compound & symmetry & case & functional & remark & top optical phonon [cm⁻¹] & experiment \\
\hline
ZrGeSb & P4/nmm & - & PBEsol & without LO-TO splitting & 222 & - \\
MgScTiCSn & Pmmm, orthorhombic & - & PBEsol & without LO-TO splitting & 613 & - \\
zinc nickel fluoride (ZnNiF$_4$) & Cmmm, orthorhombic & - & r²SCAN+U & without LO-TO splitting & 528 & - \\
Ga2Si2O7 & P21/c & - & HSE06 & without LO-TO splitting & 1198 & - \\
I$_2$O$_5$ (iodic anhydride) & P2$_1$/c, monoclinic & - & r²SCAN+rVV10 & without LO-TO splitting & 838 & highest zone-centre phonon = 834 cm⁻¹ (Raman spectroscopy) \\
Ta-Nb compound Ta$_2$Nb$_7$ & C2/m, monoclinic & +2% biaxial strain in the (100) plane, other dimensions held & r²SCAN & without LO-TO splitting & 178 & - \\
cesium rubidium yttrium oxide (CsRbY$_2$O$_4$) & P$\bar{6}$m2, hexagonal & on the lattice of CsRbLa2O4 & r²SCAN & without LO-TO splitting & 436 & - \\
Ta-Ni-Pt compound Ta$_6$NiPt$_3$ & Amm2, orthorhombic & -0.75% biaxial strain in the (100) plane & r²SCAN & without LO-TO splitting & 185 & - \\